Calculated properties

## W2Nb in I4/mmm
GGA-PBEsol results
remark: without LO-TO splitting
maximum zone-center phonon frequency (no LO-TO splitting): 251 cm^-1

## TaIrCu$_2$ in P4/mmm
GGA-PBEsol results
remark: without LO-TO splitting
maximum zone-center phonon frequency (no LO-TO splitting): 216 cm^-1

## B2 PdCu in Pm-3m, -1.2% biaxial strain in the (001) plane
MEAM (force field) results
remark: without LO-TO splitting
maximum zone-center phonon frequency (no LO-TO splitting): 181 cm^-1

## ZrPd$_2$Si$_2$ in I4/mmm
GGA-PBEsol results
remark: without LO-TO splitting
maximum zone-center phonon frequency (no LO-TO splitting): 532 cm^-1

## WMoC in P3m1
GGA-PBEsol results
remark: without LO-TO splitting
maximum zone-center phonon frequency (no LO-TO splitting): 636 cm^-1

## antifluorite Be$_2$B in Fm$\bar{3}$m
GGA-PBE results
remark: without LO-TO splitting
maximum zone-center phonon frequency (no LO-TO splitting): 690 cm^-1

## ZrWN in P3m1
PET-OMat-S (machine-learned potential) results
remark: without LO-TO splitting
maximum zone-center phonon frequency (no LO-TO splitting): 546 cm^-1

## InScN$_2$ in P$\bar{4}$m2, cell parameters taken from InGaN$_2$
PET-OMat-S (machine-learned potential) results
remark: without LO-TO splitting
maximum zone-center phonon frequency (no LO-TO splitting): 655 cm^-1

## K$_4$GeSe$_4$ in P$\bar{4}$3n
r2SCAN+rVV10 results
remark: without LO-TO splitting
maximum zone-center phonon frequency (no LO-TO splitting): 290 cm^-1

## Tl$_3$In$_3$TeS$_2$ in P31m
r2SCAN+rVV10 results
remark: without LO-TO splitting
maximum zone-center phonon frequency (no LO-TO splitting): 207 cm^-1

## ullmannite-type PdSbS in P213
GGA-PBEsol results
remark: without LO-TO splitting
maximum zone-center phonon frequency (no LO-TO splitting): 278 cm^-1

## NaCl-type CsBr
DFT-LDA results
remark: without LO-TO splitting
maximum zone-center phonon frequency (no LO-TO splitting): 84 cm^-1
measured: CsBr (Pm-3m): highest zone-centre phonon 76.39 cm⁻¹ (measured phonon dispersion)

## Zr$_2$TaWN$_2$ in P4mm
PET-OMat-S (machine-learned potential) results
remark: without LO-TO splitting
maximum zone-center phonon frequency (no LO-TO splitting): 504 cm^-1

## VZn$_3$ in Pm$\bar{3}$m, external pressure of 8 GPa
PET-OMAD-S (machine-learned potential) results
remark: without LO-TO splitting
maximum zone-center phonon frequency (no LO-TO splitting): 307 cm^-1

## B1 ScAs, -1.2% (001) biaxial strain
r²SCAN results
remark: without LO-TO splitting
maximum zone-center phonon frequency (no LO-TO splitting): 253 cm^-1

## HfSiC2 in P63mc, +0.5% biaxial strain in the (10-10) plane
GGA-PBEsol results
remark: without LO-TO splitting
maximum zone-center phonon frequency (no LO-TO splitting): 832 cm^-1

## antifluorite K$_2$Se in Fm$\bar{3}$m, external pressure of 1 GPa
GGA-PBEsol results
remark: without LO-TO splitting
maximum zone-center phonon frequency (no LO-TO splitting): 137 cm^-1

## NiSe2 in Pa-3
GGA-PBEsol results
remark: without LO-TO splitting
maximum zone-center phonon frequency (no LO-TO splitting): 222 cm^-1

## C in Fd$\bar{3}$m, -0.8% axial strain in the [001] direction
MEAM (force field) results
remark: without LO-TO splitting
maximum zone-center phonon frequency (no LO-TO splitting): 759 cm^-1
measured: unstrained C (diamond, Fd-3m): highest zone-centre phonon 1332 cm⁻¹ (single crystal, T2g, Raman)

## Ru$_5$Pt in R32
GGA-PBEsol results
remark: without LO-TO splitting
maximum zone-center phonon frequency (no LO-TO splitting): 250 cm^-1

## Al$_3$PAs$_2$ in I$\bar{4}$m2
GGA-PBE results
remark: without LO-TO splitting
maximum zone-center phonon frequency (no LO-TO splitting): 416 cm^-1

## rock-salt PbS
GGA-PBE results
remark: without LO-TO splitting
maximum zone-center phonon frequency (no LO-TO splitting): 36 cm^-1
measured: highest zone-centre phonon 65 cm⁻¹ (at 300 K)

## A-type Y$_2$O$_3$
GGA-PBEsol results
remark: without LO-TO splitting
maximum zone-center phonon frequency (no LO-TO splitting): 504 cm^-1
measured: Y2O3 (Ia-3): highest zone-centre phonon 592 cm⁻¹ (powder, Raman)

## RuPtAgTa in F$\bar{4}$3m
r²SCAN results
remark: without LO-TO splitting
maximum zone-center phonon frequency (no LO-TO splitting): 202 cm^-1